DFT results

orthorhombic-I HfO$_2$ (Pbca, orthorhombic) by M11 → calculated lowest direct band-gap energy E$_{dir}$ 11.98 eV [experiment: HfO2 (monoclinic, P21/c): smallest direct gap 5.61 eV (powder, 300 K, diffuse reflectance)]
tetragonal copper indium gallium telluride (Cu$_2$InGaTe$_4$) (I$\bar{4}$2m, tetragonal) by r2SCANh → calculated lowest direct band-gap energy E$_{dir}$ 0.803 eV [experiment: Cu2InGaTe4 (alloy, I-42d): band gap 1.27 eV (film, optical absorption)]
orthorhombic barium copper sulfide (BaCu$_2$S$_2$) (Pnma, orthorhombic), (001) surface, t$_{film}$ = 10.2 Å by DFT-PBEsol → calculated lowest direct band-gap energy E$_{dir}$ 0.569 eV [experiment: bulk BaCu2S2 (α, Pnma): band gap 2.3 eV]
tetragonal indium selenide (InSe) (P4$_1$2$_1$2, tetragonal) by DFT-HSE06 → calculated lowest direct band-gap energy E$_{dir}$ 2.319 eV, median of the optical transition energies 4.690 eV [experiment: InSe (hexagonal layered): smallest direct gap 1.4 eV]